tetragonal YB₂C₂ (P4/mbm, #127) was studied in MACE-MPA-0 (machine-learned potential), where its E_f equals -0.5 eV per atom.
Experiment gives MnB (Pnma) a saturation moment per atom of 0.915 μB (orthorhombic FeB-type, ceramic, 5 K, SQUID magnetic hysteresis). Within r2SCAN, FeB-type manganese monoboride (Pnma, #62) is found to have a max. atomic moment of 2.15 Bohr magnetons, a magnetization of 1.46 T, an unsigned degree of spin polarisation at EF of 27 % and an energy change from FM to the most stable non-FM ordering of 114 meV per magnetic atom.
Al on Si's site next to Y on Hf's site in HfSiO4 (I41/amd) was studied in HSE06 (remark: the host may rearrange around Al_Si–Y_Hf(+1)), where its binding energy Eb (Al_Si[+] + Y_Hf[0] -> (Al_Si-Y_Hf)[+], energy cost of separating the pair) equals 0.56 eV.
orthorhombic CaGa₂Se₂Te₂ (Cccm, #66) was studied in HSE06, where its lowest zone-center optical phonon frequency (negative if imaginary) equals 35.89 cm-1.
monoclinic Ba₂IrAu (P2₁/m, #11) was studied in r2SCAN, where its shear modulus μ equals 16 GPa and its Young modulus equals 42 GPa.
triclinic MgMnV(PO₄)₂F₂ (P1, #1) was studied in r2SCAN+U, where its average spin moment ms per Mn site including the moments it induces equals 5 Bohr magnetons and its average spin moment ms per V site including the moments it induces equals 1 Bohr magnetons.
Within PET-OMat-S (machine-learned potential), rhombohedral Al₇N₂P₄As (R3m, #160) is found to have a volume of 18 Å3/atom.
Ca2ZnPtO6 (P21/c) was studied in r2SCAN, where its Pt magnetic moment equals 0.56 Bohr magnetons.
Within HSE06, monoclinic AuP₂O₆ (C2/c, #15) is found to have a high-frequency dielectric constant of 2.83, a RI of 1.68, an optical anisotropy Δn of 0.240, a reflectance in the transparent region below the gap of 0.065 and an optical polarizability of 11.7 Å³ per formula unit.
Within r2SCAN, tetragonal ordered Ba₀.₅Sr₀.₅CuO₂ (P4/mmm, #123) is found to have a TCW of -354 K, a magnon bandwidth W of 515 meV and a maximum magnon velocity of 110 km s⁻¹.
ScHf2Ti3 (P-62m) was studied in r2SCAN, where its EFG tensor eigenvalue Vzz for Sc equals 2.10 ×10²¹ V/m², its quadrupole asymmetry parameter for scandium equals 0.03, its magnitude of the Sc quadrupole coupling constant equals 11.1 MHz, its highest ν_NQR(Sc) equals 2.39 MHz, its EFG tensor eigenvalue Vzz for Hf equals 6.31 ×10²¹ V/m² and its quadrupole asymmetry parameter for hafnium equals 0.05.
Within r2SCAN, Li4Yb3Si2N6 (C2/m) is found to have a shortest Si–N distance of 1.71 Å, a shortest Li–N distance of 1.95 Å and a shortest Yb–N distance of 2.41 Å.